First-principles data

## Se-Ge-As glass (38 at.% Ge and 21 at.% As, balance Se)
r2SCAN+rVV10 results
remark: a learned potential made the glass
vibrational entropy at 300 K: 4.67 k_B per atom
zero-point energy: 27.9 meV/atom

## B2 CsI
r2SCAN+rVV10 results
isochoric heat capacity (50 K): 40.6 J/(mol K)
isochoric heat capacity (100 K): 47.2 J/(mol K)
isochoric heat capacity (200 K): 49.2 J/(mol K)
isochoric heat capacity (298 K): 49.6 J/(mol K)
isochoric heat capacity (600 K): 49.8 J/(mol K)
isochoric heat capacity (1000 K): 49.8 J/(mol K)
experimental value: heat capacity 52.8 J/(mol K) (298.15 K, evaluated compilation)

## ScRu2Al2 in P4/mbm
r²SCAN results
energy above hull: 86 meV/atom
cohesive energy: 5.38 eV/atom
states at Fermi level: 0.34 per eV per atom
unenhanced Sommerfeld coefficient: 4.00 mJ/(mol K²)
density: 6.54 g/cm³

## ZrTa2N in I4/mmm
r2SCAN, harmonic, at constant volume results
harmonic heat capacity at 298 K by r2SCAN: 86.4 J/(mol K)

## ordered In0.4Ga0.6 in R-3m
r²SCAN results
energy above hull: 87 meV/atom
cohesive energy: 2.58 eV/atom
states at Fermi level: 0.40 per eV per atom
unenhanced Sommerfeld coefficient: 0.93 mJ/(mol K²)
density: 6.77 g/cm³

## Hf6CoSe2 in P-62m
PBEsol+DMFT results
electronic heat capacity coefficient γ: 11.565 mJ/(mol K²)

## YAuIn5 in P4/mmm
r²SCAN results
energy above hull: 67 meV/atom
cohesive energy: 3.16 eV/atom
states at Fermi level: 0.36 per eV per atom
unenhanced Sommerfeld coefficient: 6.02 mJ/(mol K²)
density: 8.36 g/cm³
formation energy with spin-orbit coupling: -0.377 eV/atom

## Hf3VRu4 in P4/mmm
r²SCAN results
energy above hull: 52 meV/atom
cohesive energy: 6.80 eV/atom
states at Fermi level: 0.25 per eV per atom
unenhanced Sommerfeld coefficient: 4.80 mJ/(mol K²)
density: 12.83 g/cm³
formation energy with spin-orbit coupling: -0.685 eV/atom

## TiRuSi in Pnma
r²SCAN results
vibrational entropy (50 K): 3.9 J/(mol K)
vibrational entropy (100 K): 18.6 J/(mol K)
vibrational entropy (200 K): 50.4 J/(mol K)
vibrational entropy (298 K): 74.7 J/(mol K)
vibrational entropy (600 K): 123.6 J/(mol K)
vibrational entropy (1000 K): 160.8 J/(mol K)

## Sr2CrMoO6 in C2/m
r2SCAN+U results
isochoric heat capacity (50 K): 32 J/(mol K)
isochoric heat capacity (100 K): 88 J/(mol K)
isochoric heat capacity (200 K): 161 J/(mol K)
isochoric heat capacity (298 K): 197 J/(mol K)
isochoric heat capacity (600 K): 233 J/(mol K)
isochoric heat capacity (1000 K): 243 J/(mol K)

## ordered Ba2.5Ca0.5Mg2 in P4/mmm
r²SCAN results
energy above hull: 31 meV/atom
cohesive energy: 1.95 eV/atom
states at Fermi level: 0.85 per eV per atom
unenhanced Sommerfeld coefficient: 10.00 mJ/(mol K²)
density: 3.07 g/cm³

## Ga3O3(PO4) in R3m
r²SCAN results
vibrational entropy (50 K): 10 J/(mol K)
vibrational entropy (100 K): 43 J/(mol K)
vibrational entropy (200 K): 118 J/(mol K)
vibrational entropy (298 K): 184 J/(mol K)
vibrational entropy (600 K): 337 J/(mol K)
vibrational entropy (1000 K): 465 J/(mol K)

## Ir2PdAl8 in Immm
r²SCAN results
energy above hull: 107 meV/atom
cohesive energy: 4.90 eV/atom
states at Fermi level: 0.23 per eV per atom
unenhanced Sommerfeld coefficient: 6.1 mJ/(mol K²)
density: 7.07 g/cm³
formation energy with spin-orbit coupling: -0.611 eV/atom

## Ti2IrPtNi2Ga2 in P-4m2, on the lattice of Ti2IrPtNi2Al2
PBEsol+DMFT results
electronic heat capacity coefficient γ: 19.624 mJ/(mol K²)

## Sr4Pd3Sn in Pmm2
r²SCAN results
energy above hull: 78 meV/atom
cohesive energy: 3.46 eV/atom
states at Fermi level: 0.54 per eV per atom
unenhanced Sommerfeld coefficient: 10.08 mJ/(mol K²)
density: 5.52 g/cm³
formation energy with spin-orbit coupling: -0.609 eV/atom

## Ti3Pt2Au in P4/mmm
r²SCAN results
energy above hull: 34 meV/atom
cohesive energy: 5.60 eV/atom
states at Fermi level: 0.67 per eV per atom
unenhanced Sommerfeld coefficient: 9.54 mJ/(mol K²)
density: 12.76 g/cm³
formation energy with spin-orbit coupling: -0.804 eV/atom

## Ba2FeO4 in I4/mmm
r2SCAN+U results
energy above hull: 9 meV/atom
states at Fermi level: 0.08 per eV per atom
unenhanced Sommerfeld coefficient: 1.40 mJ/(mol K²)
density: 6.22 g/cm³

## VWCN in P3m1, +1.6% uniaxial strain along [11-20], other dimensions held
PBEsol+DMFT results
electronic heat capacity coefficient γ: 1.920 mJ/(mol K²)

## BaPd5Sb4 in I-4, element: Ba
r2SCAN, harmonic results
ratio of the lowest phonon gap's upper edge to its lower (1 if there is no gap) by r2SCAN: 1
zero-point energy by r2SCAN: 22.1 meV per atom
vibrational entropy at 298 K by r2SCAN: 432 J/(mol K)
mean frequency of Ba's vibrations by r2SCAN: 57 cm⁻¹
mean force constant of Ba by r2SCAN: 28 N/m
root-mean-square displacement of Ba along one axis at 0 K by r2SCAN: 0.0487 Å

## ordered Hg0.5Zn0.5Te in Pmn21
r2SCAN+rVV10 results
vibrational entropy (50 K): 22.6 J/(mol K)
vibrational entropy (100 K): 45.8 J/(mol K)
vibrational entropy (200 K): 76.4 J/(mol K)
vibrational entropy (298 K): 95.6 J/(mol K)
vibrational entropy (600 K): 130.0 J/(mol K)
vibrational entropy (1000 K): 155.4 J/(mol K)

## Mg4In4Ga in I4/mmm
r²SCAN results
energy above hull: 56 meV/atom
cohesive energy: 2.22 eV/atom
states at Fermi level: 0.36 per eV per atom
unenhanced Sommerfeld coefficient: 7.65 mJ/(mol K²)
density: 5.16 g/cm³

## Ti4N3 in Cmmm
PBEsol+DMFT results
electronic heat capacity coefficient γ: 10.598 mJ/(mol K²)

## YTiRuSi2 in I-4m2
r²SCAN results
energy above hull: 24 meV/atom
cohesive energy: 5.78 eV/atom
states at Fermi level: 0.32 per eV per atom
unenhanced Sommerfeld coefficient: 3.80 mJ/(mol K²)
density: 5.70 g/cm³

## WNi2Pt6 in C2/m
r²SCAN results
energy above hull: 30 meV/atom
cohesive energy: 5.89 eV/atom
states at Fermi level: 0.82 per eV per atom
unenhanced Sommerfeld coefficient: 17.37 mJ/(mol K²)
density: 19.02 g/cm³
formation energy with spin-orbit coupling: -0.171 eV/atom